{"formula": "C5H10P3O2N3Cl4 (P-1, Z = 2, 120 K, diffraction)", "source": "measured", "conventional cell volume [Å³]": 717}
{"formula": "BeS (zinc blende, F-43m, Z = 4, 298 K, X-ray diffraction)", "source": "measured", "conventional cell volume [Å³]": 115}
{"formula": "GaN (zincblende, F-43m, Z = 4, 300 K)", "source": "measured", "conventional cell volume [Å³]": 91}
{"formula": "Mo (bcc, Im-3m, 2 atoms per cell, 298 K)", "source": "measured", "conventional cell volume [Å³]": 31}
{"formula": "K7BaY2B15O30 (R32, hexagonal axes, Z = 3, 296 K, diffraction)", "source": "measured", "conventional cell volume [Å³]": 2300}
{"formula": "KZnB3H12 (R3, hexagonal axes, 51 atoms per cell, 100 K, diffraction)", "source": "measured", "conventional cell volume [Å³]": 553}
{"formula": "RbCuPdF5 (Pnma, 32 atoms per cell, diffraction)", "source": "measured", "conventional cell volume [Å³]": 534}
{"formula": "Tl9Pd13 (P-3m1, 22 atoms per cell, diffraction)", "source": "measured", "conventional cell volume [Å³]": 391}
{"formula": "SrMoO3 (perovskite, Pm-3m, 5 atoms per cell)", "source": "measured", "conventional cell volume [Å³]": 63}
{"formula": "BN (hexagonal layered (h-BN), P63/mmc, 4 atoms per cell, powder, 300 K, x-ray diffraction)", "source": "measured", "conventional cell volume [Å³]": 36}
{"formula": "TiNiSn (F-43m, Z = 4, X-ray powder diffraction)", "source": "measured", "conventional cell volume [Å³]": 209}
{"formula": "CsY10C4I18 (P-1, 33 atoms per cell, diffraction)", "source": "measured", "conventional cell volume [Å³]": 1120}